compound, symmetry, observed, method, formation energy [eV atom⁻¹]
ScTiMo2C4, P-3m1, -, DFT-r2SCAN, -0.54
KYGeS4, P21, -, r²SCAN+rVV10, -1.47
Mg6N2PSb, P4/mmm, -, DFT-PBEsol, -0.74
Rb2Mn2CrS4, Ibam, -, DFT-r2SCAN, -1.21
FeBeB, P-62m, -, DFT-r2SCAN, -0.25
ε-Cu3Sb, Pmmn, Cu3Sb (phase not stated): formation enthalpy -2.5 kcal/mol (298 K), DFT-r2SCAN, 0.10
layered Li2MnO3, -, "formation enthalpy -1230 kJ/mol (powder, quoted experimental value)", r²SCAN+U+rVV10, -2.20
CoAuSi4, R-3m, -, PET-OMat-S (machine-learned potential), -0.12